Computed values

Al2GaInO6 (R3m), substitutional Zn on the In site, 1 out of 4; hybrid DFT (HSE06) (remark: doubtful: it includes the strain energy of another functional's geometry); energy of substitution 2.73 eV
TbYIn2Al4 (P4/mmm); DFT (r2SCAN); speed of sound (shear waves, polycrystal) 3.163 km s⁻¹; Debye temperature ΘD from the average sound velocity 377.1 K
SrZnS2O8 (R-3); DFT (r2SCAN); avg. on-site spring constant k of Sr 65 N/m; avg. on-site spring constant k of Zn 125 N/m; avg. on-site spring constant k of S 1244 N/m; avg. on-site spring constant k of O 364 N/m
PbHgS2 (P3m1), at 2 GPa; DFT (PBEsol); cell volume per atom 28.3 Å3/atom
Ga7InP6Sb2 (Pm), neutral antisite P on the Sb sublattice (next to 4 Ga), 32-atom supercell; DFT (PBEsol); calculated maximum bandgap in the neighbourhood of the Fermi energy 0.447 eV; calculated electronic gap between occupied and empty levels 0.447 eV
CuWHf (P4/nmm); PET-MAD-S 1.6 (machine-learned potential); elastic stiffness constant C44 78.31 GPa; Poisson's ratio νH in the Hill approximation 0.293; isotropic aggregate VP 4.259 km s⁻¹; speed of sound (shear waves, polycrystal) 2.306 km s⁻¹; Debye temperature ΘD from the average sound velocity 303.0 K
amorphous Hf51Al49 oxide; r²SCAN+rVV10 (remark: a learned potential made the glass; this method failed its lab check; its conductivities tend to be low); Allen–Feldman (AF) thermal conductivity at T = 300 K 0.919 W/(m·K); thermal diffusivity D at T = 300 K 0.355 mm²/s
Ru2BaGeP (I4mm); DFT (PBEsol); lowest zone-centre optic mode frequency (negative when imaginary) 97.62 cm⁻¹; 300 K lattice-scattering resistivity in the basal plane 26.44 uOhm cm; e-ph resistivity at 300 K (I ∥ c) 16.17 uOhm cm; EPC constant λ 0.256; electronic MFP λe (T = 300 K) 9.606 nm
Co4YSi (Cmmm); DFT (r2SCAN); cell volume per atom 13.9 Å3/atom
IrSF (P3m1), at 4 GPa; r²SCAN+D3(BJ) (remark: without LO-TO splitting); maximum zone-center phonon frequency (no LO-TO splitting) 483 cm⁻¹
VRb2Cl6 (Immm); r²SCAN+U+rVV10; Curie point 1.9 K; mean-field transition temperature TMF 2.6 K; Weiss temperature θW 2.6 K; energy span of the magnon dispersion 3.3 meV; spin-wave stiffness constant D 8.6 meV Å²; magnetic exchange stiffness (Aex) 0.02 pJ/m
stannite Cu2ZnGeSe4 (I-42m), -2% biaxial strain in the (001) plane; MACE-MPA-0 (machine-learned potential); cell volume per atom 22.2 Å3/atom [expt.: unstrained Cu2ZnGeSe4 (I-42m): volume = 21.73 Å³/atom (diffraction)]
Ca2RhPd3Sb4 (P-4m2); DFT (r2SCAN); PDOS(EF) of calcium 3d orbitals per eV per atom of Ca 0.37; PDOS(EF) of rhodium 4d orbitals per eV per atom of Rh 1.06; PDOS(EF) of palladium 4d orbitals per eV per atom of Pd 0.28; PDOS(EF) of antimony 5s orbitals per eV per atom of Sb 0.064; PDOS(EF) of antimony 5p orbitals per eV per atom of Sb 0.50
La2C2S (C2/c); DFT (r2SCAN); ε2 at 0.5 eV excluding the intraband (Drude) term 16; ε2 at 0.75 eV excluding the intraband (Drude) term 6.5; ε2 at 1 eV excluding the intraband (Drude) term 6.2; ε2 at 1.25 eV excluding the intraband (Drude) term 23; ε2 at 1.5 eV excluding the intraband (Drude) term 17; ε2 at 2 eV excluding the intraband (Drude) term 5.3
Mo2InRbO8 (P-3m1); DFT (r2SCAN) (remark: has imaginary modes); clamped-ion dielectric permittivity ε(∞) 2.88; phonon contribution to the static permittivity 3.28; refr. index 1.70; birefringence Δn 0.055; below-gap reflectance 0.067; electronic contribution to the polarizability 20.7 Å³ per formula unit
Np3AgCs2S8 (P1); r²SCAN+rVV10; magnetic moment per atom 0.57 μ_B/atom